Calculations on Cs2TeCl4I2 [I4/mmm] (external pressure of 4.5 GPa) with r2SCAN+D3(BJ)-ATM (remark: without LO-TO splitting) yield a top zone-centre optical mode of 291 cm-1.
Calculations on IrBaGe [P4/nmm] (biaxially strained by +3% in the (001) plane) with SevenNet-0 (machine-learned potential) (remark: doubtful: it relaxed to a cell whose proportions differ from the given one's by over 8%; without LO-TO splitting) yield a top zone-centre optical mode of 225 cm-1.
With r²SCAN, we obtain for Na2ZnS2 [Ibam] (remark: without LO-TO splitting) a top zone-centre optical mode of 320 cm-1.
Calculations on Lu2BaO4 [Cmcm] with HSE06 (remark: without LO-TO splitting) yield a top zone-centre optical mode of 595 cm-1.
Calculations on BiCoRh2 [I4/mmm] with PBEsol (remark: without LO-TO splitting) yield a top zone-centre optical mode of 205 cm-1.
With r²SCAN, we obtain for AuRbF6 [R-3m] (remark: without LO-TO splitting) a top zone-centre optical mode of 627 cm-1.
With PBEsol, we obtain for CuNa4KO2Se [P4/mmm] (uniaxial strain ε = -1.5% along [001]) (remark: without LO-TO splitting) a top zone-centre optical mode of 673 cm-1.
Calculations on aluminium nitride (AlN) [F-43m] (uniaxial strain ε = -0.75% along [111]) with PBEsol (remark: without LO-TO splitting) yield a top zone-centre optical mode of 660 cm-1. In experiments on AlN (F-43m), the highest zone-centre phonon is 646 cm⁻¹ (film, infrared spectroscopic ellipsometry).